Calculations on Ruddlesden-Popper Ba2SnO4 (I4/mmm) (at 600 K) with r²SCAN yield an ω at 50% κ_ph accumulation of 55 cm-1 and an ω at 90% κ_ph accumulation of 291 cm-1.
Calculations on RhSi3Ti3 (Cmcm, #63) with r²SCAN yield a spectral width of the hyperbolic regime of 0.00 eV and an interband ε_2 averaged over 800–2500 nm of 43.
Calculations on O3-potassium chromite (600 K) with r²SCAN+U yield an ω at 50% κ_ph accumulation (100 nm grains) of 167 cm-1 and an ω at 90% κ_ph accumulation (100 nm grains) of 314 cm-1.
Calculations on Ge3Ni12Ti (P4/mmm, #123) with r²SCAN yield a N_3d(E_F) of Ti in states/(eV·Ti atom) of 0.13, a N_3d(E_F) of Ni in states/(eV·Ni atom) of 0.58, a N_4s(E_F) of Ge in states/(eV·Ge atom) of 0.019 and a N_4p(E_F) of Ge in states/(eV·Ge atom) of 0.096.
Calculations on Fe3PdPt12 (P4/mmm, #123) with r²SCAN yield a magnitude of the Fe spin magnetic moment with spin-orbit coupling of 3.55 Bohr magnetons and a net spin magnetisation including spin-orbit coupling of 14.51 μB per formula unit.
With r²SCAN, we obtain for Ga4Yb (I4/mmm, #139) an imaginary part of the dielectric constant due to interband transitions at 0.5 eV of 76, an imaginary part of the dielectric constant due to interband transitions at 0.75 eV of 63, an imaginary part of the dielectric constant due to interband transitions at 1 eV of 37, an imaginary part of the dielectric constant due to interband transitions at 1.25 eV of 29, an imaginary part of the dielectric constant due to interband transitions at 1.5 eV of 25 and an imaginary part of the dielectric constant due to interband transitions at 2 eV of 27.
With HSE, we obtain for a film with its surfaces parallel to the (001) planes of Rh4Sr3Zn2 (ca. 8 Å thick, in the ordered crystal's own setting) a vacuum work function of 2.7 eV.
With r²SCAN+rVV10, we obtain for Cs2PaSnTe4 (P2/m, #10) a Pa local moment of 0.98 Bohr magnetons.
With r²SCAN + SOC, we obtain for CrIn2O6Zn (P1, #1) a spin magnetization of 0.21 T.
Calculations on zinc orthogermanate (I-42m, #121) with r²SCAN yield a volume of 13 A^3/atom. As measured, Zn2GeO4 (R-3) has a volume of 13.41 Å³/atom (diffraction).
Calculations on a hydrogen interstitial defect (H(i)) in O3PbRb2 (Pnma, #62) (in the growth limit that most favours this defect) with r²SCAN with HSE06 band edges yield a formation energy at the VBM for charge state +1 of -1.31 eV.
With r²SCAN, we obtain for CaIn4Mg (Immm, #71) a D(E_F) of 0.33 per eV per atom.
With r²SCAN, we obtain for LaRhGa2Si (Imm2) a 5d orbital population per La atom (occupied states) of 2.2, an E_F-referenced center of mass of the occupied La 5d partial DOS of -2.46 eV, a 4f orbital population per La atom (occupied states) of 0.2, an E_F-referenced center of mass of the occupied La 4f partial DOS of -1.81 eV, a 4d orbital population per Rh atom (occupied states) of 8.4 and an E_F-referenced center of mass of the occupied Rh 4d partial DOS of -2.36 eV.
With HSE, we obtain for the hydrogen-fluorine pair (H(i)–F(O)) in wurtzite zinc monoxide (P63mc, #186) a binding energy (E_F at the CBM, isolated defects minus complex) of -0.29 eV and a binding energy (neutral pair from neutral constituents, isolated defects minus complex) of -0.29 eV.
Calculations on Ba3O9Ru2Zr (P63/mmc, #194) with r²SCAN yield a real part of the dielectric constant at a wavelength of 633 nm of 4.4 and an optical dielectric constant (imaginary part, 633 nm) of 5.3.
Calculations on Rh5VZr6 (Immm, #71) with r²SCAN yield a ρλ product along the least favorable axis of 20.0 ×10⁻¹⁶ Ω m² and a transport spin polarization P_t of 15 %.
Calculations on a neutral nitrogen vacancy (VN) (site 5 of 5) in CHf3N5Zr3 (Pmm2, #25) (pure-element reservoirs, 24-atom supercell) with PET-OMAD-S (machine-learned potential) yield an E_f of 3.5 eV.
Calculations on ordered Mg0.5Hg0.5Se (I-42d, #122) with HSEsol yield a formation energy of -0.9 eV per atom.
With r²SCAN+rVV10 with HSE06 band edges, we obtain for a Pt (100)/RuP2 (101) stack (remark: this method failed a lab check: a barrier's change between two metals on one substrate) an n-type barrier height of 0.635 eV and a p-type barrier height of 0.411 eV.
With r²SCAN, we obtain for CeMn2Si2 (I4/mmm, #139) a volume scaling exponent of the magnetic moment of 0.89 and a bulk modulus B of 79.8 GPa.
Calculations on AgAu6Ga (P4/mmm, #123) with r²SCAN yield an unscreened plasma frequency of 7.35 eV, a Fermi-surface rms average of v_F of 10.5 ×10⁵ m/s, a λ × ρ_0 of 9.83 ×10⁻¹⁶ Ω m², a plasma frequency along the direction where it is lowest of 7.28 eV, a largest intraband plasma frequency of 7.39 eV and a resistivity–mean free path product along the best axis of 9.69 ×10⁻¹⁶ Ω m².
Calculations on ErKS2 (R-3m, #166) (300 K) with r²SCAN+rVV10 yield a third-order force as a percentage of the second-order force for classical thermal displacements of 20, a four-phonon share of heat-carrying phonon scattering in per cent of 7 and a percentage of lattice thermal conductivity from wave-like tunnelling of 1.
Calculations on PtRh2 (Immm, #71) with r²SCAN yield a D(E_F) of 1.52 per eV per atom.
With HSE, we obtain for Cr5(PO4)4 (P-1) a size of the largest magnetic moment inside any chromium atomic sphere of 3.12 Bohr magnetons.